DFT results

Hf₄GaSi₃ in Pmm2 by DFT (r2SCAN) → real relative permittivity (n² − k²) at 633 nm 3.9, Im(ε) at 633 nm 19
tin selenide in Pnma by r²SCAN+rVV10 → E_vac − E_CBM (monolayer) 3.25 eV, monolayer thickness t (top to bottom atomic plane) 2.93 angstrom, interlayer d-spacing of the bulk 5.76 angstrom, closest interlayer contact distance 3.48 angstrom
SrGa₄Al₃ in P4/mmm by DFT (r2SCAN) → PDOS(E_F) of strontium 4d orbitals per eV per atom of Sr 0.17, PDOS(E_F) of gallium 4s orbitals per eV per atom of Ga 0.072, PDOS(E_F) of gallium 4p orbitals per eV per atom of Ga 0.23, PDOS(E_F) of aluminum 3p orbitals per eV per atom of Al 0.19
BiZnO3 in R3, holes by HSE06 + SOC → peak thermoelectric power factor per relaxation time at 300 K 18 ×10¹⁰ W/(m K² s), peak thermoelectric power factor per relaxation time at 600 K 28 ×10¹⁰ W/(m K² s), peak thermoelectric power factor per relaxation time at 900 K 31 ×10¹⁰ W/(m K² s)
Zn₂GeSiN₄ in P2₁, V_{Ge} defect by r²SCAN with HSE06 band edges → number of unpaired electrons per defect of charge -4 0.00
CrWS4 in P-6m2 by r²SCAN+rVV10 → bulk modulus 51 GPa
silver niobate in R3̄c by DFT (PBEsol) → elastic stiffness constant C33 260.1 GPa, elastic stiffness constant C44 69.30 GPa, ν_VRH 0.349, polycrystalline P-wave velocity 6.342 km/s, polycrystalline transverse sound velocity 3.056 km/s, Debye temperature from elastic constants 448.0 K
KScO₂ in R3̄m, Hᵢ defect by DD-RSH-CAM → (-/+) thermodynamic transition level above the valence band edge 5.07 eV, (-/+) thermodynamic transition level below the conduction band edge 2.07 eV
trigonal CaZn₂As₂(0001) grown on trigonal SrZn₂As₂(0001) by r²SCAN+rVV10 → interfacial work of separation 1.33 J m-2, shortest interatomic distance across the interface 2.57 angstrom, interfacial dipole 0.0245 eV
Nb₂VO₆ in P4₂/mnm by r²SCAN+U → energy above hull (E_hull) 0.0 meV/atom, ρ_calc 5.32 g/cm³
Zn4TeSe3 in R3m, neutral Se vacancy, site 3a at 0 0 0.06, Se-rich by r²SCAN+rVV10 → unrelaxed defect formation energy 4.66 eV, change in net magnetisation 0.0 Bohr magnetons
gamma-sodium aluminate by DFT (r2SCAN) → shear modulus of elasticity 42.9 GPa, Young's modulus 110 GPa, ν 0.29, ρ_calc 2.74 g/cm³, inverse volume compressibility 80.4 GPa, universal elastic anisotropy index 1.2; vs expt.: NaAlO2 (β, Pna21): density 2.693 g/cm³
CuVO3 in Im-3, (111) surface, ending in Cu2O4 (out of Cu4O6) over 3 O by DFT (r2SCAN) → work function 5.65 eV
Ca2BiS in R-3m, (11-20) surface, 4.0 Å film by hybrid DFT (HSE06) → VBM depth below vacuum 3.41 eV
Ti₆NbIr₅ in Immm by DFT (r2SCAN) → CIE 1976 lightness 82, redness (a*) -2, CIE 1976 b* coordinate 7, metric chroma C*_ab 7
ZnGa₂S₂Te₂ in C2 by DFT (PBEsol) → theoretical bandgap 0.84 eV
CrCoAlB₂ in Amm2 by DFT (r2SCAN) → C44 138 GPa, C55 124 GPa, C66 189 GPa
La₄Sn₂C in I4/mmm by DFT (r2SCAN) → ε″ (interband, 3 eV) 10, ε″ (interband, 5 eV) 8.3
BaGeV₂O₈ in C2/m by DFT (r2SCAN) → magnitude of the Ge quadrupole coupling constant 2.79 MHz, max. NQR freq. (Ge) 0.464 MHz, V_zz(V) 0.96 ×10²¹ V/m², quadrupole asymmetry parameter for vanadium 0.40, magnitude of the V quadrupole coupling constant 1.21 MHz, max. NQR freq. (V) 0.256 MHz
FrK₂Br₃ in P3̄m1 by r²SCAN+rVV10 shifted to the HSE06 gap → photon energy at which the direct absorption coefficient reaches 1 μm⁻¹ 5.27 eV, theoretical absorption edge offset above E_g 0.05 eV, photon energy at which the direct absorption coefficient reaches 10 μm⁻¹ 6.29 eV, direct optical absorption coefficient α at λ = 589 nm 0.00 per μm, maximum theoretical PV efficiency for a 0.5-micrometer-thick absorber (direct absorption only) 0.0 %
Mg₂Hg in Pnma by DFT (r2SCAN) → volume 20.8 Å^3/atom; vs expt.: volume 21.05 Å³/atom (diffraction)
MgInPuCl6 in P-31c by r²SCAN+rVV10 → volume 29.7 Å^3/atom
Ni₂Mn₃W(PO₄)₆ in P1 by r²SCAN+U → spin splitting between the valence band edges 1.69 eV, energy of the other spin channel's band edge above the conduction band minimum 0.83 eV
FeNi₆Rh in P6̄m2 by DFT (r2SCAN) → bulk modulus 216 GPa